PET-OMat-S (machine-learned potential) run on La4Au3Ge (Pmm2) (remark: without LO-TO splitting) finished: top optical phonon = 135 cm⁻¹
HISS run on tetragonal zircon BiVO4 (I41/amd), +2.25% biaxial strain in the (001) plane, other dimensions held (remark: without LO-TO splitting) finished: top optical phonon = 911 cm⁻¹ [expt.: unstrained BiVO4 (I41/amd): highest zone-centre phonon 858 cm⁻¹ (Raman)]
GFN1-xTB (tight binding) run on HfV3C4 (Pm-3m) (remark: without LO-TO splitting) finished: top optical phonon = 888 cm⁻¹
r2SCAN meta-GGA run on ordered TlAuSe1.5S0.5 (Amm2) (remark: without LO-TO splitting) finished: top optical phonon = 305 cm⁻¹
r2SCAN+rVV10 run on γ-gallium(II) selenide (remark: without LO-TO splitting) finished: top optical phonon = 309 cm⁻¹ [expt.: highest zone-centre phonon 307.4 cm⁻¹ (γ, single crystal, 298 K, A1 mode, Raman scattering)]
EAM (force field) run on Fe2CoPt3 (P2/m) (remark: without LO-TO splitting) finished: top optical phonon = 239 cm⁻¹
PET-OMat-S (machine-learned potential) run on TaAu4 (I4/m) (remark: without LO-TO splitting) finished: top optical phonon = 139 cm⁻¹
r2SCAN+D3(BJ) run on AlAsSiSe (P3m1), +2% uniaxial strain parallel to [11-20] (remark: without LO-TO splitting) finished: top optical phonon = 500 cm⁻¹
MACE-MPA-0 (machine-learned potential) run on ordered HfSn0.5Ge0.5O4 (Cmmm) (remark: without LO-TO splitting) finished: top optical phonon = 750 cm⁻¹
GGA-PBEsol run on Mg2NiAg (Fm-3m) (remark: without LO-TO splitting) finished: top optical phonon = 283 cm⁻¹
MACE-MPA-0 (machine-learned potential) run on TiAg5 (P4/mmm) (remark: without LO-TO splitting) finished: top optical phonon = 192 cm⁻¹
CHGNet 0.3.0 (machine-learned potential) run on Mn2CoGe (F-43m), +0.75% uniaxial strain parallel to [001] (remark: without LO-TO splitting) finished: top optical phonon = 151 cm⁻¹
HSE06 hybrid DFT run on Sr2Se3 (I41md), at 2 GPa (remark: without LO-TO splitting) finished: top optical phonon = 274 cm⁻¹
r2SCAN meta-GGA run on CaCu5-type SrCu5 (remark: without LO-TO splitting) finished: top optical phonon = 244 cm⁻¹
PET-MAD-S 1.6 (machine-learned potential) run on SrPdAs (P-6m2) (remark: without LO-TO splitting) finished: top optical phonon = 213 cm⁻¹
r2SCAN+rVV10 run on ZrSn2F8 (C2/m) (remark: without LO-TO splitting) finished: top optical phonon = 586 cm⁻¹
PET-OMat-S (machine-learned potential) run on LaYGa2Zn2 (P-3m1) (remark: without LO-TO splitting) finished: top optical phonon = 203 cm⁻¹
r2SCAN meta-GGA run on ordered Ga0.6Al0.4N (Imm2) (remark: without LO-TO splitting) finished: top optical phonon = 765 cm⁻¹
PET-MAD-S 1.6 (machine-learned potential) run on ScRuPtSn (I-4m2) (remark: without LO-TO splitting) finished: top optical phonon = 255 cm⁻¹
GGA-PBEsol run on Cd4Se3Te (R-3m) (remark: without LO-TO splitting) finished: top optical phonon = 158 cm⁻¹
PET-OMAD-S (machine-learned potential) run on BaGa2Se2Te2 (Cccm) (remark: without LO-TO splitting) finished: top optical phonon = 253 cm⁻¹
optB88-vdW run on fluorite CdF2 (Fm-3m) (remark: without LO-TO splitting) finished: top optical phonon = 301 cm⁻¹ [expt.: highest zone-centre phonon 315 cm⁻¹ (300 K, Raman scattering)]
WC run on AlB2-type HfB2 (P6/mmm), +2.25% biaxial strain in the (10-10) plane (remark: without LO-TO splitting) finished: top optical phonon = 822 cm⁻¹
r2SCAN meta-GGA run on ZnTl2Se4 (I-42m) (remark: without LO-TO splitting) finished: top optical phonon = 201 cm⁻¹
HSE06 hybrid DFT run on Sc4ZrHg (P4/mmm) (remark: without LO-TO splitting) finished: top optical phonon = 187 cm⁻¹
vdW-DF2 run on V2Ir3Sn (P4/mmm) (remark: without LO-TO splitting) finished: top optical phonon = 258 cm⁻¹
GGA-PBEsol run on CuScS2 (I-42d), [001]–[110] shear strain: +3.38% (remark: without LO-TO splitting) finished: top optical phonon = 365 cm⁻¹
GGA-PBEsol run on FrRb2TaO4 (I-42m), (001) in-plane biaxial strain of +2% (remark: without LO-TO splitting) finished: top optical phonon = 813 cm⁻¹
r2SCAN+rVV10 run on BaSr2MnSe4 (Cmcm) (remark: has imaginary modes; without LO-TO splitting) finished: top optical phonon = 243 cm⁻¹
HSE06 hybrid DFT run on Ca2BiSb2 (Immm) (remark: without LO-TO splitting) finished: top optical phonon = 183 cm⁻¹
DFT-LDA run on magnesia (MgO) (P42/mnm) (remark: without LO-TO splitting) finished: top optical phonon = 625 cm⁻¹ [expt.: MgO (rocksalt, Fm-3m): highest zone-centre phonon 396 cm⁻¹ (single crystal, 300 K, infrared spectroscopic ellipsometry)]
HSE06 hybrid DFT run on NbCr3 (Immm) (remark: without LO-TO splitting) finished: top optical phonon = 339 cm⁻¹